Computed values

tetragonal BiGaCrO6 (space group #102) by r²SCAN -> maximum phonon frequency 738 cm⁻¹, mean phonon frequency 368 cm⁻¹, θD (from mean phonon frequency) 705 K, width of the widest forbidden frequency range between phonon bands 12 cm⁻¹, E_ZPE 68.4 meV/atom, cv at 298 K 0.398 J/g·K
rhombohedral BiFe2InO6 (space group #146) by r²SCAN+U -> maximum phonon frequency 651 cm⁻¹, highest LO phonon frequency at Γ 651 cm⁻¹, mean phonon frequency 313 cm⁻¹, θD (from mean phonon frequency) 600 K, width of the widest forbidden frequency range between phonon bands 18 cm⁻¹, E_ZPE 58.1 meV/atom
α-BeH2 (space group #72) by r²SCAN -> maximum phonon frequency 2085 cm⁻¹, highest LO phonon frequency at Γ 2085 cm⁻¹, mean phonon frequency 991 cm⁻¹, θD (from mean phonon frequency) 1902 K, width of the widest forbidden frequency range between phonon bands 490 cm⁻¹, E_ZPE 184.4 meV/atom
monoclinic W3O6(P2O7) (space group #11) by r²SCAN+U (remark: has imaginary modes; may be too low, without LO-TO splitting) -> maximum phonon frequency 1191 cm⁻¹
Cd2Os2O7 (space group Fd-3m) by r²SCAN -> maximum phonon frequency 816 cm⁻¹, mean phonon frequency 331 cm⁻¹, θD (from mean phonon frequency) 635 K, width of the widest forbidden frequency range between phonon bands 55 cm⁻¹, E_ZPE 61.5 meV/atom, cv at 298 K 0.301 J/g·K; vs experiment: Debye temperature = 463 K (pyrochlore, single crystal, calorimetric, heat-pulse calorimetry)
orthorhombic In3O2F5 (space group #62) by r²SCAN -> maximum phonon frequency 628 cm⁻¹, highest LO phonon frequency at Γ 628 cm⁻¹, mean phonon frequency 291 cm⁻¹, θD (from mean phonon frequency) 558 K, width of the widest forbidden frequency range between phonon bands 0 cm⁻¹, E_ZPE 54.1 meV/atom
rhombohedral GaRuF6 (space group #148) by r²SCAN -> maximum phonon frequency 644 cm⁻¹, highest LO phonon frequency at Γ 643 cm⁻¹, mean phonon frequency 308 cm⁻¹, θD (from mean phonon frequency) 592 K, width of the widest forbidden frequency range between phonon bands 21 cm⁻¹, E_ZPE 57.4 meV/atom
tetragonal KNaLaNbO5 (space group #129) by r²SCAN -> maximum phonon frequency 856 cm⁻¹, highest LO phonon frequency at Γ 856 cm⁻¹, mean phonon frequency 302 cm⁻¹, θD (from mean phonon frequency) 579 K, width of the widest forbidden frequency range between phonon bands 68 cm⁻¹, E_ZPE 56.2 meV/atom
monoclinic Zn2P2S6 (space group #12) by r²SCAN+rVV10 -> maximum phonon frequency 606 cm⁻¹, highest LO phonon frequency at Γ 600 cm⁻¹, mean phonon frequency 255 cm⁻¹, θD (from mean phonon frequency) 489 K, width of the widest forbidden frequency range between phonon bands 106 cm⁻¹, E_ZPE 47.4 meV/atom
rhombohedral Ni2FeAsO6 (space group #146) by r²SCAN+U -> maximum phonon frequency 715 cm⁻¹, highest LO phonon frequency at Γ 715 cm⁻¹, mean phonon frequency 389 cm⁻¹, θD (from mean phonon frequency) 746 K, width of the widest forbidden frequency range between phonon bands 24 cm⁻¹, E_ZPE 72.4 meV/atom
cubic Gd3Bi5O12 (space group #217) by r²SCAN -> maximum phonon frequency 658 cm⁻¹, highest LO phonon frequency at Γ 641 cm⁻¹, mean phonon frequency 278 cm⁻¹, θD (from mean phonon frequency) 533 K, width of the widest forbidden frequency range between phonon bands 14 cm⁻¹, E_ZPE 51.6 meV/atom
hexagonal K2SiF6 by r²SCAN -> maximum phonon frequency 802 cm⁻¹, highest LO phonon frequency at Γ 802 cm⁻¹, mean phonon frequency 318 cm⁻¹, θD (from mean phonon frequency) 611 K, width of the widest forbidden frequency range between phonon bands 142 cm⁻¹, E_ZPE 59.2 meV/atom
Rb3MgH5 (space group I4/mcm) by r²SCAN -> maximum phonon frequency 1372 cm⁻¹, mean phonon frequency 440 cm⁻¹, θD (from mean phonon frequency) 845 K, width of the widest forbidden frequency range between phonon bands 479 cm⁻¹, E_ZPE 81.9 meV/atom, cv at 298 K 0.546 J/g·K
KRhF6 (space group R-3) by r²SCAN -> maximum phonon frequency 698 cm⁻¹, highest LO phonon frequency at Γ 693 cm⁻¹, mean phonon frequency 273 cm⁻¹, θD (from mean phonon frequency) 523 K, width of the widest forbidden frequency range between phonon bands 72 cm⁻¹, E_ZPE 50.7 meV/atom
AgZn2InS4 (space group I-42m) by r²SCAN -> maximum phonon frequency 356 cm⁻¹, highest LO phonon frequency at Γ 356 cm⁻¹, mean phonon frequency 192 cm⁻¹, θD (from mean phonon frequency) 367 K, width of the widest forbidden frequency range between phonon bands 67 cm⁻¹, E_ZPE 35.6 meV/atom
triclinic SrAs2S4 (space group #1) by r²SCAN+rVV10 -> maximum phonon frequency 432 cm⁻¹, highest LO phonon frequency at Γ 431 cm⁻¹, mean phonon frequency 186 cm⁻¹, θD (from mean phonon frequency) 357 K, width of the widest forbidden frequency range between phonon bands 33 cm⁻¹, E_ZPE 34.6 meV/atom
orthorhombic Cs2Pd3Te4 (space group #69) by r²SCAN+rVV10 -> maximum phonon frequency 213 cm⁻¹, mean phonon frequency 104 cm⁻¹, θD (from mean phonon frequency) 199 K, width of the widest forbidden frequency range between phonon bands 25 cm⁻¹, E_ZPE 19.3 meV/atom, cv at 298 K 0.199 J/g·K
trigonal Li2Nb2SeS3 (space group #156) by r²SCAN -> maximum phonon frequency 453 cm⁻¹, highest LO phonon frequency at Γ 453 cm⁻¹, mean phonon frequency 256 cm⁻¹, θD (from mean phonon frequency) 491 K, width of the widest forbidden frequency range between phonon bands 0 cm⁻¹, E_ZPE 47.6 meV/atom
Cu2InGaS4 (space group I-4) by r²SCAN -> maximum phonon frequency 365 cm⁻¹, highest LO phonon frequency at Γ 365 cm⁻¹, mean phonon frequency 203 cm⁻¹, θD (from mean phonon frequency) 389 K, width of the widest forbidden frequency range between phonon bands 66 cm⁻¹, E_ZPE 37.7 meV/atom
cubic PdGe2 (space group #225) by r²SCAN -> maximum phonon frequency 195 cm⁻¹, mean phonon frequency 129 cm⁻¹, θD (from mean phonon frequency) 247 K, width of the widest forbidden frequency range between phonon bands 0 cm⁻¹, E_ZPE 24.0 meV/atom, cv at 298 K 0.287 J/g·K
demicheleite-(I) (BiSI) (space group Pnma) by r²SCAN+rVV10 -> maximum phonon frequency 299 cm⁻¹, highest LO phonon frequency at Γ 299 cm⁻¹, mean phonon frequency 127 cm⁻¹, θD (from mean phonon frequency) 243 K, width of the widest forbidden frequency range between phonon bands 70 cm⁻¹, E_ZPE 23.6 meV/atom
monoclinic TlFeSe2 (space group #12) by r²SCAN+rVV10 -> maximum phonon frequency 314 cm⁻¹, mean phonon frequency 127 cm⁻¹, θD (from mean phonon frequency) 243 K, width of the widest forbidden frequency range between phonon bands 14 cm⁻¹, E_ZPE 23.6 meV/atom, cv at 298 K 0.228 J/g·K
NiGaCr4Se8 (space group F-43m) by r²SCAN (remark: may be too low, without LO-TO splitting) -> maximum phonon frequency 298 cm⁻¹
cubic In3Si23 (space group #223) by r²SCAN (remark: has imaginary modes) -> maximum phonon frequency 477 cm⁻¹
monoclinic AsTeS3 (space group #14) by r²SCAN+rVV10 (remark: has imaginary modes; may be too low, without LO-TO splitting) -> maximum phonon frequency 368 cm⁻¹
monoclinic LiSm2OsO6 (space group #14) by r²SCAN -> maximum phonon frequency 709 cm⁻¹, mean phonon frequency 336 cm⁻¹, θD (from mean phonon frequency) 646 K, width of the widest forbidden frequency range between phonon bands 19 cm⁻¹, E_ZPE 62.6 meV/atom, cv at 298 K 0.329 J/g·K
hexagonal CaAgBi (space group #194) by r²SCAN+rVV10 (remark: has imaginary modes; may be too low, without LO-TO splitting) -> maximum phonon frequency 207 cm⁻¹
orthorhombic W3O8 (space group #55) by r²SCAN+U (remark: may be too low, without LO-TO splitting) -> maximum phonon frequency 936 cm⁻¹
tetragonal PaCl4F (space group #87) by r²SCAN+rVV10 -> maximum phonon frequency 483 cm⁻¹, highest LO phonon frequency at Γ 461 cm⁻¹
orthorhombic CaIn2S4 (space group #66) by r²SCAN -> maximum phonon frequency 376 cm⁻¹, mean phonon frequency 185 cm⁻¹, θD (from mean phonon frequency) 355 K, width of the widest forbidden frequency range between phonon bands 9 cm⁻¹, E_ZPE 34.4 meV/atom, cv at 298 K 0.404 J/g·K
Te2Se (space group P63mc) by r²SCAN+rVV10 -> maximum phonon frequency 204 cm⁻¹, mean phonon frequency 97 cm⁻¹, θD (from mean phonon frequency) 187 K, width of the widest forbidden frequency range between phonon bands 0 cm⁻¹, E_ZPE 18.1 meV/atom, cv at 298 K 0.219 J/g·K
BaAgBi (space group P63/mmc) by r²SCAN+rVV10 (remark: may be too low, without LO-TO splitting) -> maximum phonon frequency 137 cm⁻¹